Computed values

O'3-NaNiO2 in C2/m; PBE+U; bulk modulus: 94 GPa; vs experiment: bulk modulus 119.6 GPa (monoclinic Jahn-Teller distorted layered, 290 K, high-pressure neutron powder diffraction)
tetragonal NbZnPt2 in P4/mmm; HSE06; bulk modulus: 220 GPa
rhombohedral BaMnF6 in R-3; r2SCAN+U; bulk modulus: 24 GPa
trigonal Sr3TiV2O9 in P-3m1; r²SCAN; bulk modulus: 194 GPa
tetragonal Mn2FeAl3 in P4/mmm; r²SCAN; bulk modulus: 119 GPa
orthorhombic VWAsP in Pmn2_1; r²SCAN; bulk modulus: 157 GPa
monoclinic Mg2ZnSe2S in Cc; r2SCAN+rVV10; bulk modulus: 59 GPa
orthorhombic MgSb2 in Immm; r2SCAN+rVV10; bulk modulus: 57 GPa
monoclinic RbCrP2O7 in P2_1/c; r2SCAN+U; bulk modulus: 67 GPa
monoclinic YScC in P2/m; PBEsol; bulk modulus: 70 GPa
orthorhombic WPtRhCo in Pma2, superlattice, 2/2 stacking; SevenNet-0 (machine-learned potential); bulk modulus: 259 GPa
hexagonal Zr5Sb3O in P6_3/mcm; r²SCAN; bulk modulus: 132 GPa
NiPt in P4/nmm; r²SCAN; bulk modulus: 239 GPa
cubic Li2AgPb in F-43m; r²SCAN; bulk modulus: 45 GPa
orthorhombic ZrSbF7 in Cmme; r2SCAN+rVV10; bulk modulus: 50 GPa
CuCdAlS3 in Cm; PET-MAD-S 1.6 (machine-learned potential); bulk modulus: 72 GPa
tetragonal HfCo2B2 in I4/mmm; PBEsol; bulk modulus: 267 GPa
monoclinic Cu2(HCO3)(NO3)3 in P2_1; r2SCAN+U+rVV10; bulk modulus: 23 GPa
rhombohedral SnSbSe in R-3m; r2SCAN+rVV10; bulk modulus: 30 GPa
tetragonal LaNiN in P4_2/mmc; r²SCAN; bulk modulus: 132 GPa
C8H6Br2CuN2 in C2/m; r2SCAN+rVV10; bulk modulus: 22 GPa
tetragonal Ti2VZn in P4/mmm; r²SCAN; bulk modulus: 121 GPa
hexagonal Y6GaSn2 in P-62m; r²SCAN; bulk modulus: 62 GPa
rhombohedral Ni3Pt4 in R3; PBEsol; bulk modulus: 254 GPa